formula; space group; case; method; result; measured
CuMn₄Ti₅ (110); P4/mmm; film thickness 4.2 Å; PBEsol+DMFT; electronic heat capacity coefficient γ 108.6 mJ/(mol K²); -
CoGa₃Ti₂; P6₃/mmc; -; r2SCAN meta-GGA; "energy above hull 52 meV/atom; cohesive energy 4.22 eV/atom; states at Fermi level 0.39 per eV per atom; unenhanced Sommerfeld coefficient 5.58 mJ/(mol K²); density 7.01 g/cm³"; -
B₄MnO₇; Cmcm; -; r2SCAN+U; "vibrational entropy (50 K) 2 J/(mol K); vibrational entropy (100 K) 16 J/(mol K); vibrational entropy (200 K) 59 J/(mol K); vibrational entropy (298 K) 108 J/(mol K); vibrational entropy (600 K) 247 J/(mol K); vibrational entropy (1000 K) 379 J/(mol K)"; -
half-Heusler ScAuSn; F-43m; -; r2SCAN meta-GGA; "isochoric heat capacity (50 K) 25.8 J/(mol K); isochoric heat capacity (100 K) 51.9 J/(mol K); isochoric heat capacity (200 K) 67.5 J/(mol K); isochoric heat capacity (298 K) 71.4 J/(mol K); isochoric heat capacity (600 K) 73.8 J/(mol K); isochoric heat capacity (1000 K) 74.4 J/(mol K)"; -
Bi₃Sr; Immm; -; r2SCAN+rVV10; "energy above hull 76 meV/atom; cohesive energy 2.86 eV/atom; states at Fermi level 0.49 per eV per atom; unenhanced Sommerfeld coefficient 4.64 mJ/(mol K²); density 9.19 g/cm³; formation energy with spin-orbit coupling -0.474 eV/atom"; Bi3Sr (Pm-3m): Sommerfeld coefficient = 10.24 mJ/(mol K²) (from the heat capacity, on a single crystal)
Si(NH₃)₂F₄·2NH₃; Cmce; -; r2SCAN+rVV10; "isochoric heat capacity (50 K) 46 J/(mol K); isochoric heat capacity (100 K) 105 J/(mol K); isochoric heat capacity (200 K) 191 J/(mol K); isochoric heat capacity (298 K) 242 J/(mol K); isochoric heat capacity (600 K) 332 J/(mol K); isochoric heat capacity (1000 K) 399 J/(mol K)"; -
La₂Ni₅Si₃; Ibam; -; r2SCAN meta-GGA; "energy above hull 79 meV/atom; cohesive energy 5.13 eV/atom; states at Fermi level 0.71 per eV per atom; unenhanced Sommerfeld coefficient 16.7 mJ/(mol K²); density 6.82 g/cm³"; -
PdGeSe4; P2/m; -; PBEsol+DMFT; electronic heat capacity coefficient γ 2.244 mJ/(mol K²); -
O₃PbTi; P2₁/m; -; r2SCAN meta-GGA; "vibrational entropy (50 K) 16.5 J/(mol K); vibrational entropy (100 K) 42.5 J/(mol K); vibrational entropy (200 K) 88.0 J/(mol K); vibrational entropy (298 K) 124.0 J/(mol K); vibrational entropy (600 K) 200.5 J/(mol K); vibrational entropy (1000 K) 261.5 J/(mol K)"; O3PbTi (macedonite, P4mm): standard entropy = 111.9 J/(mol K) (298.15 K)
AlMn; Pm-3m; -; PBEsol+DMFT; electronic heat capacity coefficient γ 43.44 mJ/(mol K²); -
VPd5Cu2; Pbam; -; r2SCAN meta-GGA; "energy above hull 28 meV/atom; cohesive energy 4.29 eV/atom; states at Fermi level 0.58 per eV per atom; unenhanced Sommerfeld coefficient 10.96 mJ/(mol K²); density 10.54 g/cm³"; -
Ni₂SiZn₃; Fd-3m; -; r2SCAN meta-GGA; "energy above hull 0.0 meV/atom; cohesive energy 3.39 eV/atom; states at Fermi level 0.28 per eV per atom; unenhanced Sommerfeld coefficient 3.90 mJ/(mol K²); density 7.64 g/cm³"; -